We ran DFT (PBEsol) on RbTlBa2Cl6 [R3, rhombohedral] and found that its static dielectric constant κ is 7.4.

We ran r²SCAN+U and HSE06 on Ag2NiScF7 [Imm2, orthorhombic] and found that its static dielectric constant κ is 10.9.

We ran r2SCAN meta-GGA on Li4Ca(BO3)2 [Pnnm, orthorhombic] and found that its static dielectric constant κ is 9.1.

When Li2VF6 [P42/mnm, tetragonal] is calculated with r²SCAN+U and HSE06, the static dielectric constant κ is 8.1.

When La2MgMnO6 [R-3] is calculated with r²SCAN+U and HSE06, the static dielectric constant κ is 25.6.

When Y2Zr2O7 [C2/m] is calculated with r2SCAN meta-GGA, the static dielectric constant κ is 10.8.

We ran r²SCAN+rVV10 and PBEsol+U on Zn4MnTe5 [Cm, monoclinic] and found that its static dielectric constant κ is 11.0.

When BaSrMgTeO6 [F-43m, cubic] is calculated with r2SCAN meta-GGA, the static dielectric constant κ is 17.1.

When SrYCuS3 [P21/m, monoclinic] is calculated with r2SCAN meta-GGA, the static dielectric constant κ is 12.9.

When CaTa4O11 [P6322] is calculated with r²SCAN+rVV10, the static dielectric constant κ is 35.8. In the lab, it shows a static permittivity of 30 (in the basal plane, LCR meter).

When Cd5Te4Se [P3m1] is calculated with r²SCAN and r²SCAN+rVV10, the static dielectric constant κ is 10.2.

When Sr2MnZrS5 [Cmc21, orthorhombic] is calculated with r²SCAN and PBEsol+U, the static dielectric constant κ is 25.8.